Simulation summary

Na2 O2 Sr1 (P-3m1, trigonal) was studied in HSE06 hybrid DFT, where its calculated band gap equals 4.34 eV.
Within r²SCAN+rVV10, Fe2 In1 Y2 (Cmmm, orthorhombic) (+1.6% biaxial strain in the (010) plane) is found to have a calculated band gap of 0.00 eV.
Within r2SCAN meta-GGA, ScRhPdZn (F-43m) is found to have a calculated band gap of 0.00 eV.
Within r²SCAN+D3(BJ), tetragonal scheelite BiVO4 (I4_1/a, tetragonal) (+1% uniaxial strain along [001]) is found to have a calculated band gap of 2.41 eV.
Within HSE06 hybrid DFT, C7H11N3O2S (P-1, triclinic) is found to have a calculated band gap of 3.24 eV.
Within HSE06 hybrid DFT, AlB2-type CrB2 (-1% biaxial strain in the (0001) plane) is found to have a calculated band gap of 0.00 eV. When unstrained CrB2 (P6/mmm) is measured, the band gap is 0 eV (a metal, no gap).
Ca1 Ir2 Zn3 (Cmcm, orthorhombic) was studied in r2SCAN meta-GGA, where its calculated band gap equals 0.00 eV.
Al1 Au1 Ca1 In1 (Cmc2_1, orthorhombic) was studied in HSEsol, where its calculated band gap equals 0.00 eV.
Sc2InGaN4 (P3m1) (+1.6% uniaxial strain along [0001], other dimensions held) was studied in DFT (PBEsol), where its calculated band gap equals 1.35 eV.
SnGeSTe (Pmn21) was studied in DD-RSH-CAM+SOC, where its calculated band gap equals 0.88 eV.
Ag1 Pd2 S3 (P-3m1, trigonal) was studied in r2SCAN meta-GGA, where its calculated band gap equals 0.17 eV.
ordered Ag3In0.25Al0.75 (P4/mmm, tetragonal) was studied in r2SCAN meta-GGA, where its calculated band gap equals 0.00 eV.